Simulation summary

1. Zn3Rh2La2 (space group C2/m): r²SCAN interband ε2 at 3 eV 15, interband ε2 at 5 eV 7.7
2. LiC5H3O2N4·2H2O (space group P1): r²SCAN+rVV10 shear modulus 11.0 GPa, Young's modulus E 29.3 GPa, lateral contraction ratio ν 0.33, calculated density 1.73 g cm⁻³, bulk modulus under hydrostatic loading 19.2 GPa, universal anisotropic index 22
3. Nb5ZnS12 (space group P2/c): r²SCAN+rVV10 minimum optical phonon frequency at q = 0 -42 1/cm, highest Γ-point phonon frequency without LO–TO splitting 405 1/cm
4. half-Heusler SnPtMn: LAK lattice constant a 6.316 Å; vs experimental value: a = 6.264 Å (polycrystal)
5. SnRh3Sc2 (space group P-3m1): r²SCAN (ρλ)_max (worst transport axis) 16.6 ×10⁻¹⁶ Ω m²
6. cubic perovskite cesium lead trifluoride: r²SCAN shifted to the HSE06 gap + spin-orbit coupling 589 nm absorption coefficient due to k-conserving transitions 0.00 per μm, ideal PCE at 0.5 μm absorber thickness (direct transitions only) 7.3 %
7. MgNi10P3 (space group Fm-3m): r²SCAN Ni 3d partial density of states at the Fermi level per eV per Ni atom 0.56, P 3p partial density of states at the Fermi level per eV per P atom 0.23
8. Mg3Y3LuCo2 (space group Pm): PET-OMat-S (machine-learned potential) volume per atom 23.5 Å^3/atom
9. PtY6P2S3 (space group C2/m): r²SCAN volume per atom 22.4 Å^3/atom
10. Sr3Na3Sb2P (space group P-62m): r²SCAN+rVV10 main component Vzz of the EFG tensor at P -0.35 ×10²¹ V/m², asymmetry parameter of the electric field gradient at P 0.00
11. RbH3FPO4 (space group Pna21): r²SCAN mean Bader charge on rubidium atoms 0.92 e, mean Bader charge on hydrogen atoms 0.69 e, mean Bader charge on phosphorus atoms 3.88 e, mean Bader charge on oxygen atoms -1.52 e, mean Bader charge on fluorine atoms -0.81 e
12. Cu5Pd6Nb (space group Cmmm): r²SCAN density of states at the Fermi energy 0.33 per eV per atom
13. lithium astatide (LiAt) (space group F-43m): r²SCAN calculated density 4.947 g cm⁻³, average distance from each atom to its closest neighbor 2.870 Å, lattice constant a 6.629 Å, average distance from the Li site to its 4 nearest neighbors 2.870 Å
14. LaTiSiO5 (space group C2/c): r²SCAN+U heat of formation -3.47 eV/atom
15. Ni3CoTaZr (space group Cc): SevenNet-0 (machine-learned potential) Voigt–Reuss–Hill shear modulus 51.23 GPa, polycrystalline Young's modulus (Hill) 141.3 GPa, Γ-point frequency of the computational cell's topmost phonon branch 335.6 1/cm, energy per atom referenced to the R3m atomic arrangement -1.553 meV/atom, isotropic Poisson ratio (VRH) 0.379, polycrystalline longitudinal sound velocity 5.005 km s⁻¹
16. Ba2Ca2Sb2F (space group I4/mmm): r²SCAN+rVV10 energy width ΔE of the hyperbolic window 0.00 eV, average interband ε₂ between 800 and 2500 nm 2.9
17. BeZnTe2 (space group Pmn21), valence-band holes: r²SCAN + spin-orbit coupling S at carrier concentration 1e+18 cm⁻³ and T = 600 K 534 μV K⁻¹, S at carrier concentration 1e+19 cm⁻³ and T = 600 K 340 μV K⁻¹, S at carrier concentration 1e+20 cm⁻³ and T = 600 K 170 μV K⁻¹, S at carrier concentration 1e+21 cm⁻³ and T = 600 K 52 μV K⁻¹
18. KRbCo4Se4 (space group Cmmm): GGA-PBEsol excess enthalpy over a mechanical mixture of I4/mmm RbCo2Se2 and I4/mmm KCo2Se2 2.152 meV/atom, isotropic Poisson ratio (VRH) 0.247, polycrystalline longitudinal sound velocity 3.880 km s⁻¹, shear sound speed (polycrystalline) 2.248 km s⁻¹, θD^el 276.7 K
19. Na2BiInTe4 (space group R-3m): the study of doping limits (r²SCAN+rVV10, against HSE06's band edges) p-type doping limit relative to the valence band maximum 0.45 eV, depth of the n-type pinning level below the bottom of the conduction band -0.25 eV
20. PtNa2O2 (space group Immm), valence-band holes: HSE06 + spin-orbit coupling peak thermoelectric power factor per relaxation time at room temperature 36 ×10¹⁰ W/(m K² s), peak thermoelectric power factor per relaxation time at 600 K 57 ×10¹⁰ W/(m K² s), peak thermoelectric power factor per relaxation time at 900 K 64 ×10¹⁰ W/(m K² s)
21. Zn2NBr (space group Pnma): r²SCAN heat of formation -0.52 eV/atom
22. PtAuSn2 (space group P-3m1): r²SCAN interband ε2 at 3 eV 7.8, interband ε2 at 5 eV 6.0
23. Zr2CuAl (space group P4/mmm): r²SCAN energy width ΔE of the hyperbolic window 0.00 eV, average interband ε₂ between 800 and 2500 nm 41
24. 4H-zinc(II) selenide: r²SCAN Zn–Se nearest-neighbor distance 2.45 Å